First-principles data

* TiNbRe2 (C2/m, #12): MACE-MPA-0 (machine-learned potential) formation energy -0.2 eV/atom
* BaSiN2 (Cmce, #64): r2SCAN+rVV10 volume 15 Å³/atom; vs lab value: volume = 15.09 Å³/atom (150 K, diffraction)
* TiPd3 (I4/mmm, #139): PBEsol phonon-limited resistivity at 300 K 11 μΩ cm
* corundum-type In2O3: PBE (remark: doubtful) static dielectric constant 14
* Ba2PbCl6 (P31c, #159): HSE06 calculated band gap 4.8 eV
* grumiplucite (Bi2HgS4): the RPA on the volume (on PBEsol's orbitals) volume by the RPA 25.29 Å³ per atom; vs lab value: volume = 25.32 Å³/atom (diffraction)
* NiMn(AsO4)F (C2/c): r2SCAN+U calculated band gap 2.4 eV
* MnP2O6 (I-42m, #121): r2SCAN density 1.94 g/cm³, energy above competing phases 50 meV/atom, cohesive energy 5.27 eV/atom; vs lab value: MnP2O6 (amorphous): density = 2.92 g/cm³ (melt-quenched glass)